Q: What does DFT (PBE) give for V_Cr^{0} in CrTiC2 [#166] (28-site supercell)?
A: The density of states within about 0.4 eV of the Fermi level is 0.485 states/eV per atom.

Q: What does DFT (r2SCAN) give for Li2ZrN2 (lithium zirconium nitride) [#164] ((0001) biaxial strain, ε = -1.6%)?
A: The volume is 9.9 Å³ per atom.

Task: estimate the r2SCAN+rVV10 result for CaLa2S4 (calcium lanthanum sulfide) [#122].
Answer: density 4.55 g/cm³, energy above competing phases 6 meV/atom and cohesive energy 5.80 eV/atom
In experiments on CaLa2S4 (Th3P4 type, I-43d), the density is 4.52 g/cm³ (X-ray).

Q: What does hybrid DFT (HSE06) give for MgNa2Si5O12 [#5]?
A: The theoretical band gap is 6.85 eV.

Q: What does DFT (r2SCAN) give for AlZnRhNi [#160]?
A: The formation energy is -0.66 eV per atom.

Task: estimate the r2SCAN+U result for VMn4O5 [#11].
Answer: density 5.41 g/cm³ and energy above competing phases 32 meV/atom

Q: What does DFT (PBE) give for chalcopyrite lithium indium diselenide [#122]?
A: The theoretical least direct gap is 1.58 eV.
Measurements on LiInSe2 (Pna21) find a band gap of 2.86 eV.

Q: What does SCAN give for 3C-SiC [F-43m]?
A: The electron effective mass is 0.29 electron masses.
When it is measured, the electron mass is 0.32 m_e (3C, conductivity).

Q: What does HSEsol give for ZnTe (zinc telluride) [#181]?
A: The volume is 25.2 Å³ per atom.
In the lab, ZnTe (F-43m) shows a volume of 28.22 Å³/atom (diffraction).

Q: What does PET-OMat-S (machine-learned potential) give for AlAg2Ni [#216] (lattice parameters set to NiCu2Al values)?
A: The elastic constant C11 is 356.6 GPa, the elastic constant C12 is 361.1 GPa and the elastic constant C44 is 125.8 GPa.

Q: What does DFT (PBE) give for CoSbAs [#43]?
A: The magnetic moment is 0.00 μB per atom.

Task: estimate the DFT (r2SCAN) result for CdBaTe2 [#140] (temperature: 300, carriers: electrons, doping: 19).
Answer: mobility of electrons at 300 K by AMSET along the second-best axis 25 cm²/(V s), conductivity with 10¹⁹ electrons per cm³ at 300 K by AMSET 167 S/cm and electrons' deformation potential 1.6 eV

Q: What does PBE0 give for antifluorite lithium selenide [#225] ((111) biaxial strain, ε = +2%)?
A: The theoretical smallest direct gap is 4.904 eV.

Task: estimate the DFT (r2SCAN) result for BiKP2O7 [#14].
Answer: volume 15.5 Å³ per atom

Q: What does DFT (r2SCAN) give for Zr3YS6 [#12]?
A: The density is 4.18 g/cm³, the energy above competing phases is 13 meV/atom, the cohesive energy is 5.88 eV/atom and the states at Fermi level is 0.47 per eV per atom.

Q: What does DFT (PBEsol) give for cubic rubidium selenide ((001) biaxial strain, ε = +1.5%)?
A: The shear modulus (Hill average) is 6.99 GPa, the Young's modulus (Hill average) is 18.02 GPa, the energy relative to the unstrained cell is 1.505 meV/atom, the mean in-plane stress, positive in tension is 0.439 GPa and the Poisson's ratio (Hill average) is 0.289.